DFT results

hexagonal NaSrAs (P6̄2m, No. 189)
functional: DFT-r2SCAN
remark: doubtful: it includes the strain energy of another functional's geometry
formation energy: -1.07 eV per atom

PbPtS2 (P4bm), no spin
functional: DFT-r2SCAN
formation energy: -0.50 eV per atom

Sc2O3 (R-3c)
functional: DFT-PBE
theoretical least direct gap: 4.27 eV
observed: Sc2O3 (Ia-3): optical gap = 5.65 eV (polycrystal, Tauc analysis of the UV absorption edge)

tetragonal lithium cyanamide (Li₂CN₂) (I4/mmm, No. 139), external pressure of 9 GPa
functional: PW91
hole mass (harmonic mean over directions): 1.026 m_e

beta-gallium selenide, two-dimensional structure, layer count 3
functional: PBE+D4
surface electron affinity: 4.16 eV
observed: GaSe (phase not stated): surface electron affinity = 3.35 eV

SnO (Pmn21), sheet, 2 layers
functional: r²SCAN+rVV10
cleavage energy: 0.38 J/m²

monoclinic hafnium oxide (P2₁/c, No. 14)
functional: DFT-PBEsol
theoretical widest gap near the Fermi level: 3.957 eV
theoretical gap between filled and empty levels: 3.957 eV
observed: band gap = 5.8 eV (monoclinic)

GaAlBAs3 (P3m1), +2% biaxial strain in the (11-20) plane
functional: DFT-PBEsol
strain normal to the (11-20) plane: -1.054 %

orthorhombic silicon carbide (SiC) (Cmc2₁, No. 36)
functional: DFT-r2SCAN
volume: 10.5 Å³ per atom
observed: SiC (R3m): volume = 10.33 Å³/atom (diffraction)

L12 Pt3Sn (Pm-3m)
functional: DFT (LDA)
theoretical band gap: 0.00 eV

monoclinic lithium magnesium borate (LiMgBO₃) (C2/c, No. 15)
functional: r²SCAN, averaged at 300 K
mean hole mass: 3.88 mₑ

cubic aluminum phosphide, +1% (001) biaxial strain
functional: DFT-PBEsol
remark: doubtful: the result may have an error that comes from the set-up or the analysis
mean electron effective mass: 0.34 electron masses

hexagonal ordered Ta₀.₅Nb₀.₅N (P6̄m2, No. 187)
functional: DFT-r2SCAN
remark: doubtful
density of states within about 0.2 eV of the Fermi level: 0.046 states/eV per atom

rhombohedral KSb(PO₄)₂ (R3̄, No. 148), gap: G0W0
functional: the Bethe-Salpeter equation (on r²SCAN's bands)
binding energy of the lowest singlet exciton by the Bethe-Salpeter equation: 1.430 eV
height of the first bright exciton above the lowest singlet: 225 meV
separation of the lowest singlet from the first that isn't dark: 225 meV
total oscillator strength of the first bright exciton: 0.11 per nm³
best-polarised oscillator strength of the first bright exciton: 0.2 per nm³
height of the lowest singlet exciton above the lowest triplet: 235.3 meV

rhombohedral ordered GeTe₀.₂₅Se₀.₇₅ (R3m, No. 160)
functional: DFT-PBEsol
remark: doubtful: the gap is so narrow that the bands may be inverted
hole mass (harmonic mean over directions): 0.250 m_e

Lu₂SnC MAX phase
functional: r²SCAN+rVV10
share of sunlight that a flat surface absorbs: 47 %
plasmonic quality −ε1/ε2 at 633 nm: 0.28
reflectance at 633 nm: 57 %
transmittance of daylight through a film 10 nm thick: 36 %
contrast of the reflectance between polarisations at 633 nm: 31 points

trigonal Co₂TcO₆ (P3̄1m, No. 162)
functional: DFT-r2SCAN
remark: the magnetic order is undecided
largest atomic moment: 0.55 μB
magnetisation: 0.14 T
size of the spin polarisation at Fermi level: 89 %
lead of parallel spins over the best other order: 2 meV per magnetic atom

Rh2As (P4/nmm)
functional: DFT-r2SCAN
formation energy: -0.36 eV per atom

tetragonal SrAl₂Te₄ (I422, No. 97)
functional: an independent-particle absorption spectrum (r²SCAN, shifted to HSE06's gap)
birefringence at 589 nm: 0.248
refractive index at 589 nm: 2.77
theoretical height of the onset of absorption above the band gap: 0.91 eV

tetragonal V₄FePd₅ (P4/m, No. 83)
functional: DFT-r2SCAN
largest atomic moment: 3.17 μB
magnetisation: 0.00 T
size of the spin polarisation at Fermi level: 0.0 %
lead of parallel spins over the best other order: -137.2 meV per magnetic atom

orthorhombic GeTi₂O₆ (C222, No. 21)
functional: MACE-MPA-0 (machine-learned potential)
lowest optical phonon at the zone centre (negative if imaginary): -50.56 cm⁻¹

monoclinic ordered Sn₀.₅Si₀.₅O₂ (P2₁/c, No. 14), +2.4% (001) biaxial strain
functional: DFT-PBEsol
hole mass (harmonic mean over directions): 1.480 m_e
energy relative to the unstrained cell: 12.47 meV/atom
mean in-plane stress, positive in tension: 8.411 GPa

monoclinic MnFeO₃ (C2/m, No. 12)
functional: r²SCAN+U
density: 4.66 g/cm³
energy above competing phases: 55 meV/atom
observed: MnFeO3 (bixbyite, Ia-3): density = 4.945 g/cm³

rhombohedral Ni₃Pb₂O₂ (R3̄m, No. 166)
functional: DFT-PBEsol
bulk modulus: 60 GPa

cotunnite-type calcium fluoride
functional: DFT-PBE
net magnetic moment: 0.00 μB per atom

trigonal Pd₂CuAu (P3m1, No. 156)
functional: DFT-PBEsol
volume: 14.5 Å³ per atom

trigonal Ba₂Ce₂Mg₂N₅ (P3̄m1, No. 164)
functional: DFT-r2SCAN
volume: 16.9 Å³ per atom

Pt2Si (I4/mmm), +1.5% uniaxial strain along [100]
functional: vdW-DF-C09
volume: 15.6 Å³ per atom
observed: unstrained Pt2Si (I4/mmm): volume = 15.49 Å³/atom (diffraction)

tetragonal ZnSiP₂S₈ (P4̄2m, No. 111)
functional: optB86b-vdW
net magnetic moment: 0.00 μB per atom

tetragonal Na₂(ClO₄)Cl (P4/nmm, No. 129)
functional: DFT-r2SCAN
density: 2.34 g/cm³
energy above competing phases: 87 meV/atom
cohesive energy: 2.99 eV/atom
observed: Na2(ClO4)Cl (C2/c): density = 2.468 g/cm³

orthorhombic NaGeO(AsO₄) (Pna2₁, No. 33)
functional: DFT-r2SCAN
net magnetic moment: 0.00 μB per atom

high-temperature cubic potassium perchlorate, gap: G0W0
functional: the Bethe-Salpeter equation (on r²SCAN's bands)
binding energy of the lowest singlet exciton by the Bethe-Salpeter equation: 2.076 eV
height of the first bright exciton above the lowest singlet: 1001 meV
separation of the lowest singlet from the first that isn't dark: 1001 meV
total oscillator strength of the first bright exciton: 3.32 per nm³
best-polarised oscillator strength of the first bright exciton: 3.3 per nm³
height of the lowest singlet exciton above the lowest triplet: 729.4 meV